Computed values

Task: estimate the DFT (r2SCAN) result for a dilute Ir solute in ScAu in Pm-3m (remark: it replaces Au).
Answer: ΔH_sol at saturation 0.13 eV and volume change ΔV -5.7 Å³ per solute atom

Q: What does DFT (r2SCAN) give for ScNiSn in Pnma?
A: The percentage lattice strain Δa/a at 1% volume dilatation is 0.49, the percentage b-axis strain at 1% volumetric strain is 0.33 and the Δc/c (%) per 1% ΔV/V is 0.18.

Task: estimate the DFT (r2SCAN) result for In2AlGa3As4Sb2 in P1.
Answer: B_0 61 GPa

Task: estimate the PBEsol+SOC result for C14H12CoN2O10 in P-1 (at 4 GPa).
Answer: total magnetic moment per atom 0.0 μB per atom

Task: estimate the GW (G₀W₀@r2SCAN) result for ZnGaAlTe4 in I-4.
Answer: computed E_g (direct) 2.82 eV, QP renormalization factor Z_VBM 0.78, quasiparticle renormalization factor Z at the CBM 0.79, computed band gap with SOC 2.01 eV and computed min. direct gap (incl. SOC) 2.54 eV

Task: estimate the r2SCAN+U result for 12R-Cs2NaFeF6.
Answer: EFG V_zz (Na) 0.067 ×10²¹ V/m², EFG asymmetry parameter η at the Na site 0.00, Na quadrupolar coupling magnitude 0.169 MHz and highest NQR transition frequency for Na 0.085 MHz

Q: What does DFT (r2SCAN) give for Y2Zr2Ir4AlGa in C222?
A: The enthalpy of formation is -0.9 eV atom⁻¹.

Task: estimate the hybrid DFT (HSE06) result for Hf2Ge in I4/mcm (remark: without LO-TO splitting).
Answer: maximum zone-center phonon frequency (no LO-TO splitting) 253 cm-1

Task: estimate the TASK result for Mg3CdO4 in Pmm2.
Answer: CBM effective mass 0.38 mₑ

Task: estimate the rev-vdW-DF2 result for 1T-TaSe2 in P-3m1 (+1% uniaxial strain along [1-100]).
Answer: V/N 22 Å³/atom
As measured, unstrained TaSe2 (P63/mmc) has a volume of 21.67 Å³/atom (diffraction).

Q: What does r2SCAN+rVV10 give for tetragonal ZnGeP2(100) on top of cubic ZnS(100), fit 2?
A: The closest approach of atoms across the junction is 2.25 angstrom.

Q: What does HSEsol give for a (101)-oriented surface of Ti5In4Al in P4/mmm (8.7 Å film)?
A: The computed electronic band gap is 0.0 eV.

Q: What does DFT (r2SCAN) give for ScIr2O6 in P-31m?
A: The enthalpy of formation is -1.6 eV atom⁻¹.

Task: estimate the DFT (r2SCAN) result for ZrPtAgIn in F-43m.
Answer: Zr 4d partial density of states at the Fermi level per eV per Zr atom 0.71, Pt 5d partial density of states at the Fermi level per eV per Pt atom 0.18, Ag 4d partial density of states at the Fermi level per eV per Ag atom 0.075, In 5s partial density of states at the Fermi level per eV per In atom 0.011 and In 5p partial density of states at the Fermi level per eV per In atom 0.22

Q: What does DFT (r2SCAN) give for NaLiCO3 in P-6?
A: The mean atoms-in-molecules (AIM) charge on Na is 0.89 e, the mean atoms-in-molecules (AIM) charge on Li is 0.90 e, the mean atoms-in-molecules (AIM) charge on C is 2.36 e and the mean atoms-in-molecules (AIM) charge on O is -1.38 e.

Task: estimate the DFT (r2SCAN) result for MgRhBi in F-43m (remark: metallic, and in good metals electrons carry most of the heat).
Answer: Pugh ratio (K/G) 2.94, longitudinal sound velocity 3.92 km s⁻¹, S-wave velocity V_S 1.89 km s⁻¹, average sound velocity 2.13 km s⁻¹, T_D 228 K and minimum lattice thermal conductivity 0.56 W/m·K